Computed values

fluorite-type lanthanum dihydride, under biaxial strain of +1% in the (001) plane by DFT-PBE -> electronic DOS in a window of about ±0.2 eV centered on the Fermi energy 0.315 states/eV per atom, Fermi velocity averaged over the Fermi surface 5.164 10⁵ m/s, total energy per atom referenced to zero strain 0.771 meV/atom, average in-plane stress (tensile positive) 0.821 GPa
WVN2 (P-6m2) by r²SCAN+rVV10 (remark: doubtful: it includes the strain energy of another functional's geometry) -> formation energy per atom -0.9 eV/atom
Na2Ga3N3 (P3m1) by DFT-r2SCAN -> formation energy per atom -0.4 eV/atom
SrMg2Bi2 (P-3m1) by DFT-PBEsol -> minimum optical phonon frequency ω_min at the Γ point (imaginary modes negative) 55.12 cm⁻¹, directionally averaged lattice thermal conductivity κL at 300 K 4.218 W/m·K, 300 K lattice thermal conductivity (LTC) transverse to the c axis 4.198 W/m·K, c-axis lattice thermal conductivity at 300 K 4.258 W/m·K, lattice thermal conductivity (κxx + κyy + κzz)/3 at 300 K with one isotope per element 4.245 W/m·K
Na3As (Fm-3m) by r²SCAN+rVV10 -> volume 22 A^3/atom [observed: Na3As (P63/mmc): volume 25.17 Å³/atom (diffraction)]
GdAl2Si2C4 (P-3m1) by DFT-r2SCAN -> net magnetic moment μ 0.0 μB per atom
AlB2-type niobium diboride by DFT-PBEsol -> room-temperature resistivity 9 μΩ·cm [observed: resistivity 32 μΩ cm (AlB2 type, 298 K)]
manganese ferrite (I-4) by r²SCAN+U -> D_calc 3.93 g/cm³, signed distance to the hull of all other phases (positive above) 150 meV/atom [observed: MnFe2O4 (spinel, Fd-3m): density 5 g/cm³ (X-ray density)]
Li2LuIr (F-43m) by DFT-r2SCAN -> volume 17 A^3/atom
RbHgF3 (Pm-3m), under biaxial strain of +2% in the (001) plane by HSE06@PBE -> calculated VBM–CBM gap 2.4 eV
Li2MnAlTe4 (I-4) by DFT-PBE -> calculated VBM–CBM gap 0.0 eV
Rb2CuBr2Cl2 (Cmce) by r²SCAN+rVV10 -> D_calc 3.75 g/cm³, signed distance to the hull of all other phases (positive above) -14 meV/atom, atomization energy per atom 3.16 eV/atom
antifluorite potassium selenide by DFT-PBEsol -> modulus of rigidity (Hill average) 8.76 GPa, Young's modulus (Voigt–Reuss–Hill average) 22.52 GPa, elastic constant C11 30.82 GPa, elastic constant C12 10.79 GPa, elastic constant C44 8.01 GPa
molybdenum trioxide (P63/m) by r²SCAN+rVV10 -> D_calc 3.99 g/cm³, signed distance to the hull of all other phases (positive above) 57 meV/atom, atomization energy per atom 5.67 eV/atom [observed: MoO3 (orthorhombic, Pnma): density 4.692 g/cm³, cohesive energy 2136 kJ/mol (atomization energy at 0 K)]
MnCuGe (F-43m) by DFT-r2SCAN -> maximum on-site magnetic moment 3.92 μB, volume magnetization μ0M 1.00 T, magnitude of the spin polarisation P at the Fermi energy 57 %, energy gain of the FM state over the most stable alternative spin configuration 132.1 meV per magnetic atom
BaIrTlH6 (F-43m) by G0W0 from r²SCAN (with r²SCAN's spin-orbit coupling added) -> minimum vertical band gap from one-shot GW with spin-orbit coupling 3.27 eV, calculated direct QP gap minus fundamental QP gap (G_0W_0, SOC included) 0.04 eV
CsCoO2 (Fdd2), transition: Néel by r²SCAN linear response, Monte Carlo -> AFM transition temperature T_N from linear-response Jij 753 K [observed: CsCoO2 (Cmce): Néel temperature 423.7 K (by muon-spin relaxation)]
ordered Cs0.75Li0.25F (Pm-3m) by PET-OMAD-S (machine-learned potential) -> volume 24 A^3/atom
barium hexafluorogermanate (R-3) by DFT-HSE06 -> net magnetic moment μ 0.0 μB per atom
HgF2 (Fm-3m) by PET-OMAD-S (machine-learned potential) -> volume 14 A^3/atom [observed: volume 14.17 Å³/atom (diffraction)]
YScCu2 (Fm-3m) by DFT-PBEsol -> bulk modulus 86 GPa
ordered CdS0.25Se0.5Te0.25 (P3m1), under biaxial strain of +2% in the (0001) plane by DFT-PBEsol -> minimum optical phonon frequency ω_min at the Γ point (imaginary modes negative) 26.87 cm⁻¹
CaGaSiH (P3m1), under biaxial strain of -1.5% in the (0001) plane by DFT-r2SCAN -> volume 17 A^3/atom [observed: unstrained CaGaSiH (P3m1): volume 17.26 Å³/atom (diffraction)]
PbTa2Te4 (R-3m) by r²SCAN+rVV10 -> current spin polarization P (majority minus minority) 0.0 %, root-mean-square Fermi speed ⟨v_F²⟩^(1/2) 3.84 10⁵ m/s, smallest unscreened plasma frequency for any polarisation direction 1.99 eV, resistivity × mean free path (ρλ) 21.5 10⁻¹⁶ Ω m², (ρλ)_min (best transport axis) 16.4 10⁻¹⁶ Ω m², ρλ along the worst axis 55.4 10⁻¹⁶ Ω m²
calcium hexafluorozirconate (R-3) by r²SCAN+rVV10 -> net magnetic moment μ 0.0 μB per atom
NaPt3O4(211) surface (Pm-3n) by r²SCAN+rVV10 -> surface energy 1.9 J/m²
BaPdGe (P213) by DFT-r2SCAN -> D_calc 6.66 g/cm³, signed distance to the hull of all other phases (positive above) -103 meV/atom, atomization energy per atom 4.16 eV/atom, DOS at the Fermi level 0.22 per eV per atom
Re2SiO6 (P-31m) by r²SCAN+U -> D_calc 9.96 g/cm³, signed distance to the hull of all other phases (positive above) 80 meV/atom
V2MoN3 (P63/mmc) by DFT-PBE -> D_calc 7.31 g/cm³, signed distance to the hull of all other phases (positive above) 0 meV/atom, atomization energy per atom 6.40 eV/atom, DOS at the Fermi level 0.25 per eV per atom
ordered W0.5Mo0.5SSe (P3m1), neutral vacant S site (Va_S) (site 2 of 4), 36-atom supercell, elemental reference states by DFT-PBE (remark: doubtful: it includes the strain energy of another functional's geometry) -> defect formation enthalpy ΔHf 2.8 eV
Ti2NbVN4 (Cmmm) by DFT-r2SCAN -> lattice parameter a 5.995 Å, length of lattice vector b 8.512 Å, unit cell dimension c 3.007 Å, D_calc 6.397 g/cm³, average nearest-neighbour interatomic distance 2.104 Å
Zn2VN3 (Cmc21) by DFT-r2SCAN -> net magnetic moment μ 0.0 μB per atom